## Y₄N₃S in P6₃/mmc
r2SCAN results
unscreened plasma energy of free electrons: 3.21 eV
least unscreened plasma energy over polarisations: 0.90 eV
lowest plasmon: 1.68 eV
interband onset: 0.61 eV
width of clear window above plasmon: 1.24 eV
sunlight absorbed by an opaque piece: 59 %

## ordered Ba₀.₇₅Ca₀.₂₅Zn₂ in P3m1
r2SCAN results
unscreened plasma energy of free electrons: 3.16 eV
least unscreened plasma energy over polarisations: 2.71 eV
lowest plasmon: 10.22 eV
plasmonic quality −ε1/ε2 at 633 nm: 0.14
sunlight absorbed by an opaque piece: 36 %
daylight through a 10 nm film: 23 %

## BaSr₃Pt in I4mm
r²SCAN+rVV10 results
unscreened plasma energy of free electrons: 1.55 eV
least unscreened plasma energy over polarisations: 1.47 eV
lowest plasmon: 7.12 eV
plasmonic quality −ε1/ε2 at 633 nm: 0.70
sunlight absorbed by an opaque piece: 42 %
daylight through a 10 nm film: 53 %

## Rh₂PdSn₄ in C2/m
r2SCAN results
unscreened plasma energy of free electrons: 4.23 eV
least unscreened plasma energy over polarisations: 3.30 eV
lowest plasmon: 15.43 eV
plasmonic quality −ε1/ε2 at 633 nm: 0.15
sunlight absorbed by an opaque piece: 42 %
daylight through a 10 nm film: 27 %

## Sr₂Ir₃PdAs₄ in P4̄m2
r2SCAN results
unscreened plasma energy of free electrons: 3.85 eV
least unscreened plasma energy over polarisations: 2.13 eV
lowest plasmon: 16.89 eV
plasmonic quality −ε1/ε2 at 633 nm: 0.53
sunlight absorbed by an opaque piece: 43 %
daylight through a 10 nm film: 46 %

## PdAl₂ in Fm3̄m
r2SCAN results
unscreened plasma energy of free electrons: 8.53 eV
lowest plasmon: 2.85 eV
width of clear window above plasmon: 0.00 eV
plasmonic quality −ε1/ε2 at 633 nm: 5.1
sunlight absorbed by an opaque piece: 17 %
daylight through a 10 nm film: 60 %

## Sc₂IrGa in P4/mmm
r2SCAN results
unscreened plasma energy of free electrons: 4.26 eV
least unscreened plasma energy over polarisations: 4.19 eV
lowest plasmon: 14.27 eV
plasmonic quality −ε1/ε2 at 633 nm: 0.09
sunlight absorbed by an opaque piece: 44 %
daylight through a 10 nm film: 24 %

## LaAl₇ in Fm3̄m
r2SCAN results
unscreened plasma energy of free electrons: 6.68 eV
lowest plasmon: 14.56 eV
plasmonic quality −ε1/ε2 at 633 nm: 0.43
sunlight absorbed by an opaque piece: 21 %
daylight through a 10 nm film: 10 %
mean interband ε2 from 800 to 2500 nm: 67

## Ba2Au3In6 in P-62m
r2SCAN results
unscreened plasma energy of free electrons: 3.46 eV
least unscreened plasma energy over polarisations: 2.98 eV
lowest plasmon: 10.31 eV
plasmonic quality −ε1/ε2 at 633 nm: 0.27
sunlight absorbed by an opaque piece: 37 %
daylight through a 10 nm film: 26 %

## HfRuIrZn in F4̄3m
r2SCAN results
unscreened plasma energy of free electrons: 4.98 eV
lowest plasmon: 15.23 eV
plasmonic quality −ε1/ε2 at 633 nm: 0.01
sunlight absorbed by an opaque piece: 45 %
daylight through a 10 nm film: 29 %
mean interband ε2 from 800 to 2500 nm: 28

## ZrTa₂Ru in Immm
r2SCAN results
unscreened plasma energy of free electrons: 5.40 eV
least unscreened plasma energy over polarisations: 4.06 eV
lowest plasmon: 20.56 eV
sunlight absorbed by an opaque piece: 39 %
daylight through a 10 nm film: 14 %
width of hyperbolic range: 0.00 eV

## MgAu₂ in C2/m
r2SCAN results
unscreened plasma energy of free electrons: 7.67 eV
least unscreened plasma energy over polarisations: 7.17 eV
plasmonic quality −ε1/ε2 at 633 nm: 1.2
sunlight absorbed by an opaque piece: 20 %
daylight through a 10 nm film: 29 %
width of hyperbolic range: 0.00 eV

## Ti₃AuIn₂ in P4/mmm
r2SCAN results
unscreened plasma energy of free electrons: 3.45 eV
least unscreened plasma energy over polarisations: 1.51 eV
lowest plasmon: 13.05 eV
sunlight absorbed by an opaque piece: 46 %
daylight through a 10 nm film: 28 %
width of hyperbolic range: 0.00 eV

## Cu₂PdSnS₄ in I4̄2m
r2SCAN results
unscreened plasma energy of free electrons: 3.12 eV
least unscreened plasma energy over polarisations: 3.00 eV
lowest plasmon: 1.30 eV
width of clear window above plasmon: 0.00 eV
sunlight absorbed by an opaque piece: 62 %
daylight through a 10 nm film: 66 %

## HfNiCuZn in F-43m
r2SCAN results
unscreened plasma energy of free electrons: 4.76 eV
lowest plasmon: 14.34 eV
plasmonic quality −ε1/ε2 at 633 nm: 0.12
sunlight absorbed by an opaque piece: 41 %
daylight through a 10 nm film: 36 %
mean interband ε2 from 800 to 2500 nm: 40

## Sc2GaGe in P21/m
r2SCAN results
unscreened plasma energy of free electrons: 3.59 eV
least unscreened plasma energy over polarisations: 2.27 eV
lowest plasmon: 15.15 eV
sunlight absorbed by an opaque piece: 52 %
daylight through a 10 nm film: 29 %
width of hyperbolic range: 0.00 eV

## ordered Ni₃Ge₀.₂₅Si₀.₇₅ in P4/mmm
r2SCAN results
unscreened plasma energy of free electrons: 1.91 eV
least unscreened plasma energy over polarisations: 1.81 eV
lowest plasmon: 19.73 eV
plasmonic quality −ε1/ε2 at 633 nm: 0.46
sunlight absorbed by an opaque piece: 33 %
daylight through a 10 nm film: 17 %

## Pd₄Se in Fdd2
r2SCAN results
unscreened plasma energy of free electrons: 2.64 eV
least unscreened plasma energy over polarisations: 1.95 eV
plasmonic quality −ε1/ε2 at 633 nm: 0.27
sunlight absorbed by an opaque piece: 39 %
daylight through a 10 nm film: 25 %
width of hyperbolic range: 0.00 eV

## TiTa₂Ru₅B₂ in P4/mbm
r2SCAN results
unscreened plasma energy of free electrons: 2.56 eV
least unscreened plasma energy over polarisations: 1.49 eV
lowest plasmon: 15.11 eV
sunlight absorbed by an opaque piece: 47 %
daylight through a 10 nm film: 12 %
width of hyperbolic range: 0.00 eV

## Ta₂Nb in I4/mmm
r2SCAN results
unscreened plasma energy of free electrons: 8.30 eV
least unscreened plasma energy over polarisations: 7.71 eV
lowest plasmon: 13.78 eV
plasmonic quality −ε1/ε2 at 633 nm: 0.38
sunlight absorbed by an opaque piece: 32 %
daylight through a 10 nm film: 37 %

## LaAgZnGa₂ in I4̄m2
r2SCAN results
unscreened plasma energy of free electrons: 5.48 eV
least unscreened plasma energy over polarisations: 5.12 eV
lowest plasmon: 12.75 eV
sunlight absorbed by an opaque piece: 41 %
daylight through a 10 nm film: 27 %
width of hyperbolic range: 0.00 eV

## LaScZn₂Ga₂ in P3̄m1
r2SCAN results
unscreened plasma energy of free electrons: 3.71 eV
least unscreened plasma energy over polarisations: 2.18 eV
lowest plasmon: 13.39 eV
sunlight absorbed by an opaque piece: 47 %
daylight through a 10 nm film: 25 %
width of hyperbolic range: 0.00 eV

## CaY₂ in P3̄m1
r2SCAN results
unscreened plasma energy of free electrons: 1.72 eV
least unscreened plasma energy over polarisations: 0.64 eV
lowest plasmon: 5.60 eV
plasmonic quality −ε1/ε2 at 633 nm: 0.33
sunlight absorbed by an opaque piece: 44 %
daylight through a 10 nm film: 35 %

## SrPd₆Pt₆ in Immm
r2SCAN results
unscreened plasma energy of free electrons: 3.76 eV
least unscreened plasma energy over polarisations: 3.32 eV
plasmonic quality −ε1/ε2 at 633 nm: 0.67
sunlight absorbed by an opaque piece: 29 %
daylight through a 10 nm film: 24 %
width of hyperbolic range: 0.00 eV

## MoAlB₄ in Immm
r2SCAN results
unscreened plasma energy of free electrons: 5.48 eV
least unscreened plasma energy over polarisations: 4.48 eV
lowest plasmon: 22.49 eV
sunlight absorbed by an opaque piece: 49 %
daylight through a 10 nm film: 38 %
width of hyperbolic range: 0.00 eV

## ZrPd4Al3 in R-3m
r2SCAN results
unscreened plasma energy of free electrons: 5.28 eV
least unscreened plasma energy over polarisations: 5.05 eV
lowest plasmon: 15.50 eV
plasmonic quality −ε1/ε2 at 633 nm: 0.43
sunlight absorbed by an opaque piece: 36 %
daylight through a 10 nm film: 39 %

## AlB2-type HfB₂ in P6/mmm
r2SCAN results
unscreened plasma energy of free electrons: 4.82 eV
least unscreened plasma energy over polarisations: 4.67 eV
lowest plasmon: 22.09 eV
sunlight absorbed by an opaque piece: 45 %
daylight through a 10 nm film: 22 %
width of hyperbolic range: 0.00 eV

## Pd₂Pt₃Sb₂ in C2/m
r2SCAN results
unscreened plasma energy of free electrons: 4.34 eV
least unscreened plasma energy over polarisations: 3.64 eV
lowest plasmon: 13.62 eV
plasmonic quality −ε1/ε2 at 633 nm: 0.27
sunlight absorbed by an opaque piece: 38 %
daylight through a 10 nm film: 26 %

## hcp Pb in P63/mmc
r2SCAN results
unscreened plasma energy of free electrons: 8.85 eV
least unscreened plasma energy over polarisations: 8.66 eV
lowest plasmon: 12.80 eV
plasmonic quality −ε1/ε2 at 633 nm: 0.50
sunlight absorbed by an opaque piece: 21 %
daylight through a 10 nm film: 13 %
lab value: Pb (Fm-3m): plasma energy 7.36 eV (from a Drude fit to permittivity)

## Mg₄RhIrSi₂ in P6̄m2
r2SCAN results
unscreened plasma energy of free electrons: 5.18 eV
least unscreened plasma energy over polarisations: 0.92 eV
lowest plasmon: 16.99 eV
sunlight absorbed by an opaque piece: 46 %
width of hyperbolic range: 0.41 eV

## PdAgSn₂ in P3̄m1
r2SCAN results
unscreened plasma energy of free electrons: 6.98 eV
least unscreened plasma energy over polarisations: 5.76 eV
lowest plasmon: 12.72 eV
plasmonic quality −ε1/ε2 at 633 nm: 1.3
sunlight absorbed by an opaque piece: 24 %
daylight through a 10 nm film: 26 %

## Ca₂Ag₃In₂ in C2/m
r2SCAN results
unscreened plasma energy of free electrons: 4.37 eV
least unscreened plasma energy over polarisations: 2.98 eV
lowest plasmon: 8.98 eV
plasmonic quality −ε1/ε2 at 633 nm: 1.1
sunlight absorbed by an opaque piece: 29 %
daylight through a 10 nm film: 36 %